Computed values

We ran HSE06 on Sr2La6Cu3TiO16 [Cmmm] and found that its calculated smallest direct gap is 3.58 eV. We ran HSE06 on Bi1 Cs5 H2 [Cmmm, orthorhombic] and found that its calculated smallest direct gap is 0.99 eV. When In3 Pm1 Tb2 Te6 [C2/m, monoclinic] is calculated with HSE06 (remark: 4f levels left out), the calculated smallest direct gap is 1.00 eV. When Y-type hexaferrite BaZnFe6O11 is calculated with HSE06, the calculated smallest direct gap is 3.08 eV. We ran HSE06 on Ba5 Ga1 O11 Pt2 [Pnma, orthorhombic] and found that its calculated smallest direct gap is 0.76 eV. When Sb2 Se3 [C2/m, monoclinic] is calculated with HSE06, the calculated smallest direct gap is 0.95 eV, the calculated electronic band gap E_g with SOC included is 0.75 eV and the calculated lowest direct energy gap with spin–orbit effects is 0.87 eV. Measurements on Sb2 Se3 (Pnma) find a band gap of 1.16 eV (indirect, optical absorption threshold). Measurements on Sb2 Se3 (orthorhombic, Pnma) find a smallest direct gap of 1.17 eV (298 K). We ran vdW-DF3-opt2 on zinc-blende CuI and found that its calculated smallest direct gap is 1.10 eV. Experimentally, it has a band gap of 3.1 eV (zincblende). When NiV3(PO4)6 [P1] is calculated with HSE06, the calculated smallest direct gap is 1.89 eV. We ran GW (G0W0@r2SCAN) on Cl1 Rh1 Te1 [C2/m, monoclinic] and found that its calculated smallest direct gap is 1.53 eV, its QP weight at the VBM is 0.72, its quasiparticle renormalization factor Z at the CBM is 0.74, its calculated electronic band gap E_g with SOC included is 1.45 eV and its calculated lowest direct energy gap with spin–orbit effects is 1.51 eV. In the lab, Cl1 Rh1 Te1 (C2/m) shows a band gap of 0.7 eV (295 K, transmission EELS excitation onset). When Co3 Ge5 Li3 Ni2 Ti5 [C2, monoclinic] is calculated with HSE06, the calculated smallest direct gap is 1.48 eV. We ran HSE06 on Ag1 Cl8 Pd3 [C2/m, monoclinic] and found that its calculated smallest direct gap is 1.50 eV. We ran HSE06 on Ba2 Ho1 In1 S5 [Cmc21, orthorhombic] (remark: 4f levels left out) and found that its calculated smallest direct gap is 2.73 eV. When RbMnInCl4 [P21/m] is calculated with r2SCAN+U+rVV10, the calculated smallest direct gap is 2.96 eV. When C16H12FeN6S4 [P21/c, monoclinic] is calculated with HSE06, the calculated smallest direct gap is 0.77 eV. When S4 Sn1 Sr3 [Pmm2, orthorhombic] is calculated with HSE06, the calculated smallest direct gap is 1.15 eV, the calculated electronic band gap E_g with SOC included is 1.10 eV and the calculated lowest direct energy gap with spin–orbit effects is 1.11 eV. When Co1 K2 Pt2 S4 [C2/m, monoclinic] is calculated with HSE06, the calculated smallest direct gap is 2.13 eV. When Br8 Ca3 K2 [C2/m, monoclinic] is calculated with r2SCAN+rVV10, the calculated smallest direct gap is 5.31 eV. We ran HSE06 on Ba2 Ca2 S1 Sb2 [I4/mmm, tetragonal] and found that its calculated smallest direct gap is 1.09 eV, its calculated electronic band gap E_g with SOC included is 0.88 eV and its calculated lowest direct energy gap with spin–orbit effects is 0.88 eV. We ran r2SCAN+rVV10 on Cs4AuCl3 [Cmmm] and found that its calculated smallest direct gap is 3.78 eV and its calculated electronic band gap E_g with SOC included is 3.60 eV. We ran HSE06 on Cl3 Li1 Sn1 [R3c, rhombohedral] and found that its calculated smallest direct gap is 4.66 eV, its calculated electronic band gap E_g with SOC included is 4.54 eV and its calculated lowest direct energy gap with spin–orbit effects is 4.61 eV. When Cs2 F6 Nb1 [Cmcm, orthorhombic] is calculated with HSE06, the calculated smallest direct gap is 2.39 eV. When Cl6 Cs2 Sn1 V1 [Fm-3m, cubic] is calculated with HSE06, the calculated smallest direct gap is 3.53 eV and the calculated electronic band gap E_g with SOC included is 3.38 eV. We ran HSE06 on Ba1 O3 Si1 [P-1, triclinic] and found that its calculated smallest direct gap is 5.94 eV. When Cs1 Rb1 Sb2 Se4 [C2, monoclinic] is calculated with HSE06, the calculated smallest direct gap is 2.20 eV, the calculated electronic band gap E_g with SOC included is 2.10 eV and the calculated lowest direct energy gap with spin–orbit effects is 2.12 eV.